The electron affinity of gadolinium is 20 kJ/mol.

Terbium has an electron affinity of 13 kJ/mol.